Calculated properties

chalcopyrite copper thiogallate (I-42d), interstitial S (Sᵢ), in the growth that favours it most by r2SCAN with HSE06 band edges -> charge-state +2 formation energy (EF at the VB maximum) 3.21 eV, charge-state +1 formation energy (EF at the VB maximum) 2.58 eV, charge-state 0 formation energy (EF at the VB maximum) 2.36 eV, charge-state -1 formation energy (EF at the VB maximum) 5.14 eV, charge-state -2 formation energy (EF at the VB maximum) 6.83 eV
LaTe₂S, neutral vacant La site (Va(La)) in a sheet, 32-atom cell, from the pure elements by DFT-r2SCAN (remark: doubtful) -> E_form 7.16 eV
Pr2O2Te (I4/mmm) by DFT-HSE06 (remark: 4f levels left out) -> calculated energy gap 2.40 eV; vs experimental value: optical gap = 2.6 eV (roughly, at an unstated temperature, from a diffuse-reflectance Tauc plot, on a powder)
Ag₂Pd₉Mo (P4/mmm) by DFT-r2SCAN -> real part of the relative permittivity at 633 nm -9.2, imaginary part of the dielectric constant at a wavelength of 633 nm 28
chalcopyrite ZnGeAs2 (I-42d) by r2SCANh -> calculated Eg (direct) 1.13 eV, calculated Eg^SOC 1.05 eV, D_calc 5.33 g/cc, formation energy ΔEcp relative to the most competing phases -63 meV atom⁻¹; vs experimental value: band gap = 1.15 eV (chalcopyrite, 300 K), band gap = 1.15 eV (chalcopyrite, at Γ), density = 5.26 g/cm³ (298 K, pycnometry)
LuCoSi (P4/nmm) by DFT-HSE06 -> ΔEf -0.65 eV per atom
Ru₂WNbTa₂ (Cmmm), at 20 GPa by DFT-PBEsol -> D(E) averaged from about 0.2 eV below to about 0.2 eV above EF 0.644 states/eV per atom
L12 Mn3Ge (Pm-3m), dilute Ca solute by DFT-r2SCAN (remark: it replaces Mn) -> dissolution energy at saturation 3.09 eV, relaxation volume ΔV_rel 23.2 Å³ per solute atom